Calculated properties

compound, symmetry, system, experimental value, theory, remark, result
Be3ZnSe4, P-43m, -, -, M11, -, calculated minimum direct energy gap 7.764 eV
C8H10N14O4, P-1, (001)-plane biaxial strain: +2%, -, HSE06+D3, -, calculated minimum direct energy gap 3.489 eV
Rb2TiWN4, I-4, +1% biaxial strain in the (001) plane, -, LAK, -, calculated minimum direct energy gap 2.292 eV
C4H11NO2Te, Pmn21, P = 1.5 GPa, -, HSE06+D3(BJ), -, calculated minimum direct energy gap 3.898 eV
rhombohedral zinc indium sulfide, -, -, "band gap = 2.99 eV (single crystal, 91 K, optical absorption)", CAM-B3LYP, -, calculated minimum direct energy gap 4.086 eV
Mg3Te2S, Cc, at 0.5 GPa, -, r2SCAN+D3(BJ)-ATM, -, calculated minimum direct energy gap 2.996 eV
SnS (tin monosulfide), P21/m, (010)-plane biaxial strain: +1.5%, "unstrained SnS (orthorhombic, Pnma): smallest direct gap = 1.3 eV (bulk)", HSE06, -, calculated minimum direct energy gap 1.444 eV; E_strained − E_unstrained 1.193 meV per atom; average in-plane stress (tensile positive) 0.520 GPa
Mo2SSe3, P3m1, +3% biaxial strain in the (0001) plane, -, HSE06@PBE, -, calculated minimum direct energy gap 1.238 eV
BSe (boron monoselenide), R-3m, -, -, mTASK, -, calculated minimum direct energy gap 3.921 eV
GeAs2 (germanium diarsenide), Pbam, "ultrathin sheet, number of layers: 2", bulk GeAs2 (Pbam): band gap = 1.06 eV, HSE06+D3(BJ), -, calculated minimum direct energy gap 1.410 eV; directionally averaged hole effective mass (harmonic mean) 0.754 m_e
SrZrP2O8, C2/m, -, -, TM, -, calculated minimum direct energy gap 4.207 eV
ZnCdSSe, Pmm2, -, "Cd0.5Zn0.5S0.5Se0.5 (wurtzite, P63mc): band gap = 2.43 eV (film, 300 K, optical transmission)", PBE0, -, calculated minimum direct energy gap 2.667 eV
Li6NCl3, P-3m1, "(11-20)-oriented surface, 7.2-Å-thick slab", -, HSE12, -, calculated minimum direct energy gap 2.940 eV
Hg3Zn2Se5, Imm2, -, -, r²SCAN, doubtful: the gap is so narrow that the bands may be crossed or inverted, calculated minimum direct energy gap 0.109 eV
Rb2NaAgTiS4, C222, -, -, DD-r2SCANH, -, calculated minimum direct energy gap 3.867 eV
ordered inverse spinel magnesium orthotitanate, -, -, -, HSEsol, -, calculated minimum direct energy gap 5.221 eV
CoSeCl, C2/m, -, -, HSE06, -, calculated minimum direct energy gap 2.433 eV
C4H12I4N2, P-1, P = 3 GPa, -, GW (G₀W₀@r2SCAN), -, calculated minimum direct energy gap 3.587 eV
Sr3SiO5 (tristrontium silicate), P-43m, keeping the Ba3SiO5 lattice, -, evGW0@r2SCAN, -, calculated minimum direct energy gap 4.749 eV
Al3PAsSb, Cm, at 0.5 GPa, -, r²SCAN, -, calculated minimum direct energy gap 1.143 eV
Al3GaAsSb3, R3m, "+3% strain along [1-100], no Poisson relaxation", -, r²SCAN, -, calculated minimum direct energy gap 0.375 eV
SbSO3F, P21/m, -, -, r2SCANh, -, calculated minimum direct energy gap 4.960 eV
BSeCl, Amm2, -1% uniaxial strain parallel to [010], -, r2SCAN+rVV10, -, calculated minimum direct energy gap 2.206 eV
Sr2CN2F2, P-3m1, -1% uniaxial strain parallel to [1-100], -, optB88-vdW, -, calculated minimum direct energy gap 3.792 eV
As4GeS8, F-43m, P = 4.5 GPa, -, TASK, -, calculated minimum direct energy gap 2.003 eV
InSc2YN4, I4/mmm, -1% uniaxial strain parallel to [110], -, LDA, -, calculated minimum direct energy gap 0.561 eV
PbCdO3, R-3, -, -, HISS+SOC, -, calculated minimum direct energy gap 2.225 eV; directionally averaged hole effective mass (harmonic mean) 1.201 m_e
B3N2As, I-4m2, +2.25% uniaxial strain parallel to [110], -, HSE06, -, calculated minimum direct energy gap 1.968 eV
ZnPbMg2Te4, Pm, +1% uniaxial strain parallel to [100], -, TPSSh, -, calculated minimum direct energy gap 2.055 eV; median optical transition energy E_med 4.675 eV
CsPbBr3 (cesium lead bromide), Cmcm, +1% uniaxial strain parallel to [100], -, revPBE0, -, calculated minimum direct energy gap 4.493 eV
C8H10, P21/c, at 3 GPa, -, OFR2, -, calculated minimum direct energy gap 4.092 eV
AgC6F5 (pentafluorophenylsilver), Cmcm, applied [001]–[100] shear of +1.12%, -, GW (G₀W₀@r2SCAN), -, calculated minimum direct energy gap 5.486 eV